Experimental results

## CaTiO3 (orthorhombic GdFeO3-type perovskite, Pnma, 20 atoms per cell, single crystal, 300 K, Pbnm setting, single-crystal X-ray diffraction)
Measured results
unit cell volume: 223.8 Å³, or 11.19 Å³ per atom

## ZnSnP2 (I-42d, 16 atoms per cell)
Measured results
unit cell volume: 360.7 Å³, or 22.55 Å³ per atom

## CeP2O7 (cubic, Pa-3, Z = 4, powder X-ray diffraction)
Measured results
unit cell volume: 637.6 Å³, or 15.94 Å³ per atom

## BaGa2 (AlB2 type, P6/mmm, 3 atoms per cell)
Measured results
unit cell volume: 86.23 Å³, or 28.74 Å³ per atom